First-principles data

Task: estimate the hybrid DFT (HSE06) result for the O-Cu pair (OAs–CuGa) in gallium monoarsenide (GaAs).
Answer: net magnetic moment of the defect with charge 0 1 μ_B and net magnetic moment of the defect with charge -1 0 μ_B

Task: estimate the r2SCAN+rVV10 with HSE06 band edges result for a Re atom occupying a Mo lattice site (ReMo) in MoW₇Se₁₆ in P6̄m2 (at the chemical potential limit most favorable to the defect).
Answer: E_f(q = +1, EF = E_VBM) 0.03 eV, E_f(q = 0, EF = E_VBM) 1.04 eV and E_f(q = -1, EF = E_VBM) 2.41 eV

Q: What does TPSS give for LuNaTe₂ in P6̄m2?
A: The N(E) within ~0.4 eV of EF is 0.420 states/eV per atom.

Q: What does DFT (r2SCAN) give for AlPd₅Mg₂ in Pbam?
A: The DOS(EF) is 0.20 per eV per atom.

Task: estimate the r2SCAN+U result for FeMg₂O₄ in Cmmm (calculated at 600 K).
Answer: median phonon MFP for thermal transport 9.9 nm, κ-weighted median phonon speed 4.4 km s⁻¹ and median lifetime of heat-carrying phonons 2.0 ps

Q: What does r2SCAN+U ΔSCF, scaled to measurement give for La2OCl4 in P21/m?
A: The estimated position of the lowest-energy 4f–5d absorption of trivalent cerium is 3.39 eV.

Q: What does DFT (r2SCAN) give for Sn₂AuAg₃ in P3̄m1?
A: The mass density is 10.43 g/cc, the mean nearest-neighbor separation is 2.909 angstrom, the unit-cell edge length a is 4.788 angstrom, the lattice parameter c is 6.082 angstrom and the d_avg (Ag site to first-shell neighbours) is 3.117 angstrom.

Q: What does r2SCAN+D3 give for rhodochrosite (manganous carbonate) in R3̄c (remark: D3 may have made this false)?
A: The V/N is 10.1 Å^3/atom.
In the lab, it shows a volume of 10.29 Å³/atom (295 K, diffraction).

Task: estimate the DFT (r2SCAN) result for Fe2RhPt2 in C2/m.
Answer: avg. Bader charge (Fe) 0.80 e, avg. Bader charge (Rh) -0.20 e and avg. Bader charge (Pt) -0.69 e

Task: estimate the DFT (r2SCAN) result for Mn₂NiSe₄ in Fd3̄m.
Answer: mass density 5.74 g/cc, energy relative to competing phases 15 meV per atom, E_coh 3.69 eV/atom and density of states at the Fermi energy 0.48 per eV per atom

Q: What does DFT (r2SCAN) give for the (100) surface of Zr2Ni2Sn in P4/mbm (ending in Zr over Ni)?
A: The scalar surface stress ½ Tr f (positive if tensile) is 0.8 N/m.

Q: What does r2SCAN+rVV10 shifted to the HSE06 gap give for C10H8FNO2S in P-1?
A: The lowest photon energy with direct absorption coefficient α_dir ≥ 1 μm⁻¹ is 5.15 eV, the computed energy difference ΔE (absorption onset minus band gap) is 0.06 eV, the lowest photon energy with direct absorption coefficient α_dir ≥ 10 μm⁻¹ is 5.16 eV, the α at 589 nm (direct transitions only) is 0.00 per μm and the theoretical maximum power conversion efficiency of a 0.5 μm thick solar cell from direct absorption is 0.0 %.

Q: What does DFT (PBEsol) give for In₂EuO₄I in P4/mmm?
A: The E_form is -1.69 eV/atom.

Task: estimate the DFT (LDA) result for SnGe in Pmma.
Answer: V/N 28.4 Å^3/atom

Task: estimate the DFT (r2SCAN) result for Al₂Sr₂SiO₇ in P2₁.
Answer: max. polar LO freq. 1050 1/cm

Task: estimate the rSCAN result for NiPdSi₂ in Pmn2₁.
Answer: N(E) within ~0.2 eV of EF 0.285 states/eV per atom